First-principles data

1. indium nitride In$_{2}$N in R$\bar{3}$m, No. 166: vdW-DF-cx volume 18 Å³/atom
2. VCd$_{3}$ intermetallic in Pm$\bar{3}$m, No. 221, [110] axis strained uniaxially by -1.5%: MACE-MPA-0 (machine-learned potential) (remark: not the ground state) volume 20 Å³/atom
3. ZrMn2 in Fd-3m: DFT-PBEsol volume 14 Å³/atom
4. W2Ta2Si7Ge in I4mm: optB88-vdW volume 15 Å³/atom
5. Cr$_{2}$V$_{2}$OF$_{6}$ in Fd$\bar{3}$m, No. 227: r2SCAN+U volume 12 Å³/atom
6. cesium hexachloroniobate(V) in R$\bar{3}$, No. 148, P = 2 GPa: DFT-HSE06 (remark: doubtful: two programs disagree under PBEsol) volume 27 Å³/atom
7. Pb3SnSe4 in C2/m: DFT (LDA) volume 27 Å³/atom
8. Mn$_{2}$HgS$_{2}$Te in I$\bar{4}$m2, No. 119: DFT-PBEsol (remark: not the ground state) volume 25 Å³/atom
9. Sr$_{2}$Rh$_{3}$PdGa$_{4}$ intermetallic in P$\bar{4}$m2, No. 115: DFT-r2SCAN volume 19 Å³/atom
10. Ti10ON in P-1, +2% uniaxial strain along [001]: DFT-r2SCAN volume 15 Å³/atom
11. zinc-blende cadmium sulfide: PBE0 volume 25 Å³/atom [lab value: volume = 24.81 Å³/atom (diffraction)]
12. copper beryllium aluminum telluride CuBe$_{2}$AlTe$_{4}$ in Pmn2$_{1}$, No. 31: HSE06+D3 volume 24 Å³/atom
13. Ru$_{2}$CuSn intermetallic in P6$_{3}$/mmc, No. 194: DFT-r2SCAN volume 16 Å³/atom
14. cobalt silicide Co$_{3}$Si in Pm$\bar{3}$m, No. 221: MACE-MPA-0 (machine-learned potential) volume 10 Å³/atom
15. TmRhAl intermetallic in Pnma, No. 62: DFT-r2SCAN volume 18 Å³/atom
16. calcium titanium oxide CaTi$_{2}$O$_{4}$ in I4$_{1}$/a, No. 88: r2SCAN+U volume 13 Å³/atom [lab value: CaTi2O4 (Cmcm): volume = 10.87 Å³/atom (diffraction)]
17. Gd$_{2}$NBi in P4/nmm, No. 129: DFT-PBEsol volume 23 Å³/atom
18. lithium calcium bromide Li$_{2}$CaBr$_{4}$ in C2/m, No. 12: r2SCAN+rVV10 volume 28 Å³/atom
19. Li$_{8}$O$_{2}$Br$_{3}$Cl in Amm2, No. 38: vdW-DF3-opt2 volume 14 Å³/atom
20. IrNiCu2 in P4mm: revTPSS volume 12 Å³/atom
21. Ca$_{2}$Co$_{2}$BSi in Immm, No. 71, biaxially strained by -1% in the (100) plane: DFT-r2SCAN volume 17 Å³/atom
22. rubidium potassium rhodium oxide Rb$_{2}$K$_{2}$RhO$_{4}$ in C2/m, No. 12: DFT-r2SCAN volume 20 Å³/atom
23. thallium tantalum oxide TlTaO$_{4}$ in P2/c, No. 13: r2SCANh volume 13 Å³/atom
24. Rb$_{4}$I$_{3}$BrF$_{4}$ in Amm2, No. 38, [001] axis strained uniaxially by +1.5%: WC volume 28 Å³/atom
25. scandium indium aluminum nitride Sc$_{5}$InAlN$_{7}$ in R3m, No. 160: DFT-r2SCAN volume 11 Å³/atom
26. C$_{4}$H$_{12}$F$_{2}$Ga$_{2}$N$_{2}$O$_{8}$P$_{2}$ in P$\bar{1}$, No. 2: r2SCAN+rVV10 volume 8 Å³/atom [lab value: volume = 8.72 Å³/atom (293 K, diffraction)]
27. Hf$_{4}$W$_{2}$C$_{3}$P$_{3}$ in C2/c, No. 15: DFT-r2SCAN volume 14 Å³/atom
28. ZnCd$_{3}$SSe$_{2}$Te in Cm, No. 8, [010] axis strained uniaxially by +3%: HSE03 volume 28 Å³/atom
29. SnCdHgZnS$_{4}$ in Pm, No. 6: DFT-PBEsol (remark: doubtful) volume 26 Å³/atom
30. strontium tin titanium oxide SrSn$_{3}$Ti$_{4}$O$_{12}$ in Amm2, No. 38, [010] axis strained uniaxially by -1%: DFT-r2SCAN volume 13 Å³/atom
31. Fe$_{7}$Co$_{5}$PdNi intermetallic in P4mm, No. 99: PET-OMat-S (machine-learned potential) volume 12 Å³/atom
32. L12 NiPt3 in Pm-3m: DFT-r2SCAN volume 14 Å³/atom